## BaGa2Ge2O8 [P2_1/c, no. 14], vacant O site, Wyckoff 4e, x = 0.01, y = 0.08, z = 0.3
r2SCAN with HSE06 band edges results
remark: further charges may be stable
trap level E_t − E_v (2+/0): 2.32 eV
trap depth E_c − E_t (2+/0): 3.00 eV

## glassy As–Te–Se (26 at.% As, 33 at.% Te and 41 at.% Se)
r2SCAN+rVV10 results
remark: a learned potential made the glass
harmonic phonon specific heat at 100 K: 0.201 kJ/(kg K)
harmonic phonon specific heat at 150 K: 0.231 kJ/(kg K)
harmonic phonon specific heat at 200 K: 0.244 kJ/(kg K)
harmonic phonon specific heat at 250 K: 0.251 kJ/(kg K)
harmonic phonon specific heat at 300 K: 0.256 kJ/(kg K)
harmonic phonon specific heat at 400 K: 0.260 kJ/(kg K)

## ZrTeS2 [Pm, no. 6], +1% biaxial strain parallel to (001)
r2SCAN+D3(BJ) results
calculated minimum direct energy gap: 0.335 eV

## MgSb2F12 (magnesium hexafluoroantimonate) [C2, no. 5]
DFT-r2SCAN results
Kurtz–Perry effective second-harmonic generation coefficient d_KP: 0.01 pm/V
d_max for E(2ω) ∥ E(ω): 0.02 pm/V
nonlinear optical Miller delta δ_M: 0.009 pm/V

## glassy AlScSiOx (Al:Sc:Si = 58:22:20)
r2SCAN with HSE06's shift results
remark: a learned potential made the glass
calculated band gap energy by the Tauc method: 6.012 eV
optical constant n at 633 nm: 1.709

## VFeCo6 [P-6m2, no. 187]
DFT-PBEsol results
remark: doubtful
crystallographic density D_x: 9.073 g/cm3
avg. NN distance r_NN: 2.443 Å
cell parameter a: 4.942 Å
c-axis lattice parameter: 3.984 Å
average distance from the Fe site to its 12 nearest neighbors: 2.460 Å

## AlBiTe [Pnma]
PET-OMat-S (machine-learned potential) results
remark: doubtful: it relaxed to a cell whose proportions differ from the given one's by over 8%
V/N: 33.8 Å3/atom

## tetragonal TiRh, +2% biaxial strain parallel to (001)
AM05 results
DOS within ~0.2 eV of E_F: 1.335 states/eV per atom
average v_F: 3.430 10⁵ m/s

## Pd2Pt4Bi [C2/m, no. 12]
DFT-r2SCAN results
Pd 4d PDOS at E_F (states/eV/Pd atom): 0.52
Pt 5d PDOS at E_F (states/eV/Pt atom): 0.90
Bi 6s PDOS at E_F (states/eV/Bi atom): 0.20
Bi 6p PDOS at E_F (states/eV/Bi atom): 0.35

## SrYPt2As2 [P6_3/mmc, no. 194]
DFT-r2SCAN results
bulk modulus: 96 GPa

## InAlS3 [Cmc2_1, no. 36], evaluated at temperature T = 300 K
r2SCAN+rVV10 results
median phonon group velocity (heat-carrying modes, minimum-κ direction): 1.7 km s⁻¹
median lifetime of the phonons responsible for heat conduction along the hardest heat-flow direction: 61 ps

## Li3AlO3 [C2221], (110) surface
DFT-r2SCAN results
valence band maximum below the vacuum level: 4.57 eV

## ordered Ti0.5Hf0.5Zn2 [F-43m, no. 216]
DFT-r2SCAN results
V/N: 15.5 Å3/atom

## MgZr5P6 [C2/m, no. 12]
DFT-r2SCAN results
V/N: 18.6 Å3/atom

## B8 aluminum arsenide
DFT-HSE06 results
DOS within ~0.2 eV of E_F: 0.136 states/eV per atom

## cubic calcium fluoride, La substituting for Ca
DFT-HSE06 results
remark: the host may rearrange around La_Ca(-1)
trap level E_t − E_v (0/-): 8.78 eV
trap depth E_c − E_t (0/-): 0.67 eV

## IrPtSn4 [P4/mmm], +0.8% biaxial strain in the (001) plane
DFT-PBEsol results
V/N: 21.9 Å3/atom

## Ba2LaZn2TaO8 [P4/mmm, no. 123]
DFT-r2SCAN results
number of 3d electrons per zinc atom in filled states: 9.9
Zn 3d-band center vs. VBM (occupied states): -5.94 eV
number of 5d electrons per tantalum atom in filled states: 2.3
Ta 5d-band center vs. VBM (occupied states): -5.84 eV
number of 2p electrons per oxygen atom in filled states: 5.1
O 2p-band center vs. VBM (occupied states): -3.66 eV

## Sc3Pt2Au [P4/mmm], Pd substituting for Pt, 1 in 8
HISS results
DOS within ~0.4 eV of E_F: 0.414 states/eV per atom

## Rb3CaV2O8 [C2/m, no. 12]
DFT-r2SCAN results
electron band mass: 27.00 m_e

## CrGe2 [Pnma]
DFT-r2SCAN results
electric field gradient V_zz at Cr: -1.92 ×10²¹ V/m²
η_Q(Cr): 0.84
magnitude of C_Q(Cr): 6.96 MHz
maximum chromium nuclear quadrupole resonance (NQR) frequency: 3.87 MHz

## LaAgMo2O8 (silver lanthanum molybdate) [I-4, no. 82], evaluated at temperature T = 600 K
DFT-r2SCAN results
median mean free path of heat-carrying phonons: 3.3 nm
median v_g (heat carriers): 2.0 km s⁻¹
median relaxation time τ of the heat carriers: 1.6 ps

## NaGeSbO5 [C2/c, no. 15]
DFT-HSE06 results
calculated E_g (direct): 4.16 eV
crystallographic density D_x: 4.97 g/cm3
E_compound − E_competing phases: -23 meV/atom

## BiCuOSe (bismuth copper oxyselenide) [P4/nmm, no. 129], neutral vacant Se site, at the Se-rich extreme
DFT-r2SCAN results
E_f (unrelaxed): 3.10 eV
Δμ_tot: 0.0 μ_B

## Cs2TlI3 [Immm]
r2SCAN+rVV10 results
avg. Bader charge (Cs): 0.81 e
avg. Bader charge (Tl): 0.62 e
avg. Bader charge (I): -0.74 e

## TiAl(101) [P4/mmm] on a BaMg2Bi2(0001) [P-3m1] substrate
r2SCAN+rVV10 results
minimum interfacial distance: 2.77 Å
interfacial dipole: 1.08 eV

## NbRhGe [Pnma]
DFT-r2SCAN results
elastic constant C44: 98.4 GPa
elastic constant C55: 108 GPa
elastic constant C66: 132 GPa

## TaSi2 [Fddd]
DFT-r2SCAN results
bulk modulus: 175 GPa
experiment: TaSi2 (P6422): bulk modulus = 192.5 GPa (295 K, resonant ultrasound spectroscopy)

## La6CO2N2 [C2/m, no. 12]
DFT-r2SCAN results
nearest-neighbour bond length d(La–N): 2.49 Å
nearest-neighbour bond length d(La–C): 2.53 Å
nearest-neighbour bond length d(La–O): 2.63 Å

## LuGa3O6 [Pna2_1, no. 33]
DFT-r2SCAN results
ΔH_f: -2.52 eV per atom

## Fe4Ir3Pd [Pmmm, no. 47]
DFT-r2SCAN results
avg. Bader charge (Fe): 0.76 e
avg. Bader charge (Ir): -0.83 e
avg. Bader charge (Pd): -0.55 e

## C14H13Ag2NO5P2 [P-1]
r2SCAN + SOC results
valence-band spin-splitting energy: 0.00 meV
valence-band linear Rashba/Dresselhaus spin-splitting coefficient: 0.00 eV Å
spin splitting of the conduction band: 0.00 meV
conduction-band spin-splitting coefficient α: 0.00 eV Å